[r²SCAN] Ag3AlGa2Se6 (I-4): nearest-neighbour bond length d(Al–Se) = 2.40 Å, nearest-neighbour bond length d(Ga–Se) = 2.42 Å, nearest-neighbour bond length d(Ag–Se) = 2.65 Å
[r2SCAN+rVV10] (20-1)-oriented monoclinic tantalum(IV) telluride surface (C2/m), Te-terminated, with Te and Te beneath: energy per unit area to cleave the crystal = 27.1 meV Å⁻², average surface stress (f_xx + f_yy)/2 (positive in tension) = 0.5 N/m
[r2SCAN+D3(BJ)] HfAs2O6F2 (P-3m1): m_e* = 0.53 mₑ
[r2SCAN with HSE06 band edges] CdBeS2 (Pna21), Cd on S's site, site 4a at 0.05 0.6 0.66, in the growth that favours it most (remark: further charges may be stable): defect formation energy at the valence band maximum (q = +2) = -1.06 eV, defect formation energy at the valence band maximum (q = +1) = 1.10 eV, defect formation energy at the valence band maximum (q = 0) = 3.65 eV, defect formation energy at the valence band maximum (q = -1) = 6.83 eV, defect formation energy at the valence band maximum (q = -2) = 10.54 eV, defect formation energy at the valence band maximum (q = -3) = 14.63 eV
[r²SCAN] BaGaMg2Pt (P4/mmm): V/N = 26 Å³ per atom
[r2SCAN+rVV10] S6Sn2Te (P-31m): E_exfol = 16.1 meV Å⁻², exfoliation energy = 64 meV atom⁻¹, single-layer ionization energy (IE) = 6.35 eV
[r²SCAN] Ca2B2O5 (P212121), (001) surface, ending in O over Ca: perpendicular relaxation of the outermost oxygen atoms away from the slab's central plane = -0.41 Å
[r²SCAN] Fe2IrRh6 (C2/m): K_0 = 251 GPa
[HSE] ordered Ba2Sb0.5As0.5 (P4/mmm), on the lattice of Sr4SbAs: computed E_gap = 0.0 eV
[r2SCAN+rVV10 with HSE06 band edges] O8Pb2Ti3 (C2/m), vacancy on the Ti sublattice, site 4h at 0 0.26 0.5 (remark: further charges may be stable): transition level ε(2−/2+) measured from the VBM = 0.23 eV, transition level ε(2−/2+) measured down from the CBM = 2.59 eV, transition level ε(4−/2−) measured from the VBM = 0.48 eV, transition level ε(4−/2−) measured down from the CBM = 2.33 eV
[HSE] (110)-oriented AgCuInY surface (F-43m), 7.1 Å film: vacuum work function = 3.8 eV
[B3LYP] SrHfO3 (Pnma), on the r2SCAN structure: computed E_g^dir = 6.18 eV; vs expt.: SrHfO3 (Pnma): band gap 6.1 eV (film, spectroscopic ellipsometry)
[r²SCAN] AgVOF4 (P21/c): energy above the convex hull = 0.0 meV atom⁻¹, atomisation energy per atom = 4.45 eV/atom, ρ = 4.56 g/cm3
[r²SCAN] AuYZn2 (Cmcm): ε″ (interband, 3 eV) = 12, ε″ (interband, 5 eV) = 7.1
[PET-MAD-S 1.6 (machine-learned potential)] PtTa5 (Cmmm): minimum optical phonon frequency ω_min at the Γ point (imaginary modes negative) = 74.69 1/cm
[r²SCAN] NiPtSi (Pnma): ρλ along the worst axis = 18.9 ×10⁻¹⁶ Ω m²
[r2SCAN+rVV10] Sr3Zn2Sb4 (C2/m): elastic constant C44 = 32.3 GPa, elastic constant C55 = 27.5 GPa, elastic constant C66 = 21.8 GPa, elastic constant C15 = 5.7 GPa, elastic constant C25 = -0.6 GPa, elastic constant C35 = 3.8 GPa
[r²SCAN] Ca5ScIn6 (Immm): ħω_p (intraband, unscreened) = 4.15 eV, minimum unscreened plasma energy over polarizations = 4.01 eV, position of the lowest plasmon resonance = 11.45 eV, localized surface plasmon resonance quality factor −ε_1/ε_2 at 633 nm = 0.39, solar-weighted absorptance of an optically thick sample = 36 %, visible light transmission (VLT) through a 10 nm film = 26 %
[r2SCAN with spin–orbit coupling] Sr3Si2As4 (C2/c), holes (remark: The undoped crystal's own electrons and holes change the coefficient by 10 μV/K or more up to 10¹⁸ per cm³ at 900 K, and the second set's often at heavier doping and lower temperature too. Those values hang on the gap, and on giving electrons and holes the same relaxation time. r2SCAN usually makes a gap too narrow. HSE06 gives these bands a gap of 1.47 eV): highest power factor normalised by the relaxation time at 300 K = 12 ×10¹⁰ W/(m K² s), highest power factor normalised by the relaxation time at 600 K = 21 ×10¹⁰ W/(m K² s), highest power factor normalised by the relaxation time at 900 K = 25 ×10¹⁰ W/(m K² s)
[r2SCAN+rVV10] sulvanite-type copper vanadium telluride (P-43m): K_0 = 37 GPa
[r2SCAN+rVV10] CuAsO4 (C2/m): root-mean-square displacement of copper atoms along a at 298 K = 0.100 Å, b-axis RMS displacement of Cu at 298 K = 0.056 Å, root-mean-square displacement of copper along the c axis at 298 K = 0.057 Å, root-mean-square displacement of arsenic atoms along a at 298 K = 0.079 Å, b-axis RMS displacement of As at 298 K = 0.050 Å, root-mean-square displacement of arsenic along the c axis at 298 K = 0.060 Å
[v2-sregTM] Al5Mn4Ni (P4/mmm): computed E_gap = 0.0 eV
[GGA-PBEsol] Hf2RhV3 (R-3m), -0.5% biaxial strain in the (0001) plane: V/N = 16 Å³ per atom
[r2SCAN+rVV10] Co3IrSe8 (C2/m): ε″ (interband, 0.5 eV) = 43, ε″ (interband, 0.75 eV) = 25, ε″ (interband, 1 eV) = 26, ε″ (interband, 1.25 eV) = 22, ε″ (interband, 1.5 eV) = 16, ε″ (interband, 2 eV) = 16